Crystal & Space group & Case & Method & Remark & Result & lab value \\
\hline
GaN & - & defect pair of N-site As and Ga-site Ge & HSE06 & - & defect magnetic moment μ in the q = +1 state 0 μB & - \\
Sn$_4$Cu$_3$PtSr$_2$ & P-4m2, No. 115 & - & r²SCAN & - & bare plasma frequency ω$_{pl}$ 5.17 eV; v$_F$,rms 7.52 ×10⁵ m/s; electrical resistivity times electron MFP 14.5 ×10⁻¹⁶ Ω m²; smallest intraband plasma frequency 3.09 eV; largest principal plasma frequency 5.94 eV; resistivity–mean free path product along the best axis 11.2 ×10⁻¹⁶ Ω m² & - \\
BiAgSbS$_4$ & Imma, No. 74 & - & r2SCAN+rVV10 & has imaginary modes; without LO-TO splitting & highest Γ-point phonon frequency 299 cm-1 & - \\
hcp Co & P63/mmc & +2% uniaxial strain along [1-100] & HSEsol & doubtful: the cells may differ in a second way, such as a distortion that only some of them made, so their differences needn't come from the stated change & cell volume per atom 11 Å^3/atom & unstrained Co (P63/mmc): volume = 11.07 Å³/atom (diffraction) \\
Ba16Zr3Ti12WO48 & R3m & - & r²SCAN & - & formation energy -3.4 eV/atom & - \\
ZrFeSr$_2$O$_6$ & P4/mmm, No. 123 & - & r2SCAN+U & - & cell volume per atom 13 Å^3/atom & - \\
Cu$_3$MnCa$_2$Ge$_4$ & P-4m2, No. 115 & - & r²SCAN & - & PDOS(E$_F$) of calcium 3d orbitals per eV per atom of Ca 0.22; PDOS(E$_F$) of manganese 3d orbitals per eV per atom of Mn 0.41; PDOS(E$_F$) of copper 3d orbitals per eV per atom of Cu 0.13; PDOS(E$_F$) of germanium 4s orbitals per eV per atom of Ge 0.041; PDOS(E$_F$) of germanium 4p orbitals per eV per atom of Ge 0.41 & - \\
ZrSe$_5$ & Cmcm, No. 63 & free carriers (electrons) & HSE06+SOC & - & maximum PF/τ at 300 K with a Seebeck coefficient of at least 100 μV/K in magnitude 15 ×10¹⁰ W/(m K² s); maximum PF/τ at 600 K with a Seebeck coefficient of at least 100 μV/K in magnitude 42 ×10¹⁰ W/(m K² s) & - \\